Computed values

r²SCAN+rVV10 with HSE06 band edges predicts that F-43m ScAuSn(110) on P-4m2 Ga2AsP(100) [zincblende (110)] has a ΔE_v (film relative to the substrate) of 0.96 eV and a ΔE_c (film relative to the substrate) of -0.64 eV.
r²SCAN+rVV10 predicts that CaTlSeCl [R3m] has an atomic volume of 29 A^3/atom.
r²SCAN+rVV10 predicts that CuLaTeS [R-3m] has a hole eff. mass (ab plane) of 0.56 mₑ and an effective hole mass along the crystallographic c axis of 12 mₑ.
r2SCAN gives Sc2Rh5ZnB2 [P4/mbm] a superconducting Tc (mu* = 0.10) of 0.20 K and a superconducting Tc (mu* = 0.16) of 0.00 K.
r2SCAN gives beryllium diphosphide [P41212] a peak center of the strongest Raman line of 424 cm-1, an area percentage of the strongest Raman peak of 32, a scattering efficiency of the strongest Raman line of 1700 ×10⁻⁹ per cm per sr, a Raman efficiency (total) of 5300 ×10⁻⁹ per cm per sr and an average high-frequency dielectric constant ε_∞ of 8.46.
r2SCAN gives MnNiIr2 [P4/mmm] (remark: metallic, and in good metals electrons carry most of the heat) a B/G ratio of 1.83, a longitudinal speed of sound of 5.35 km s⁻¹, a speed of sound (transverse waves) of 3.01 km s⁻¹, a mean sound speed of 3.35 km s⁻¹, a Debye characteristic temperature of 424 K and a κ_L,min of 1.1 W/m-K.
r2SCAN gives NiCoHfSc [F-43m] a magnetization M of 0.0 Bohr magnetons per atom.
r2SCAN gives RuCaSrO4 [I4mm] a color coordinate L* of 50, a colour parameter a* of -11, a CIE 1976 b* coordinate of 0.00 and a chroma in the CIE L*a*b* colour space of 11.
PBEsol gives GaAlCo2Ge2 [Pmc21] ((1,1) superlattice) a density of states within about 0.4 eV of the Fermi energy of 0.561 states/eV per atom.
HISS predicts that a (001)-oriented slab of SnSr2 (approx. thickness 10 Å, Eu instead of the outermost Sr) has a conduction band minimum below the vacuum level of 2.2 eV.
r2SCAN predicts that AgTi2C [R-3m] has a 450 nm reflectance of 37 %, a 550 nm reflectance of 37 %, a 633 nm reflectance of 44 % and a 650 nm reflectance of 49 %.
r2SCAN gives Al5InSr2Ba3 [P-6m2] a Fermi-level DOS projected onto Ba 5d orbitals (per eV per Ba atom) of 0.44, a Fermi-level DOS projected onto Sr 4d orbitals (per eV per Sr atom) of 0.43, a Fermi-level DOS projected onto In 5s orbitals (per eV per In atom) of 0.007, a Fermi-level DOS projected onto In 5p orbitals (per eV per In atom) of 1.37 and a Fermi-level DOS projected onto Al 3p orbitals (per eV per Al atom) of 0.32.
HSE06 gives iridium [Cmcm] an atomic volume of 14 A^3/atom. Experiment gives Ir (Fm-3m) a volume of 14.15 Å³/atom (diffraction).
r2SCAN predicts that CaP4O11 [P21/c] has an electric field gradient (EFG) V_zz at calcium nuclei of -1.64 ×10²¹ V/m², an electric field gradient asymmetry η at the calcium nucleus of 0.32, an absolute value of eQV_zz/h at the calcium nucleus of 1.62 MHz and a highest ν_NQR(Ca) of 0.343 MHz.
r2SCAN predicts that La3Rh8In [R3m] has a minimum Rh–Rh interatomic distance of 2.64 Å, a nearest-neighbour bond length d(La–Rh) of 3.06 Å and a nearest-neighbour bond length d(Rh–In) of 3.08 Å.
r2SCAN gives FeCu3Se4 [P-43m] a nearest-neighbour bond length d(Fe–Se) of 2.38 Å and a nearest-neighbour bond length d(Cu–Se) of 2.39 Å.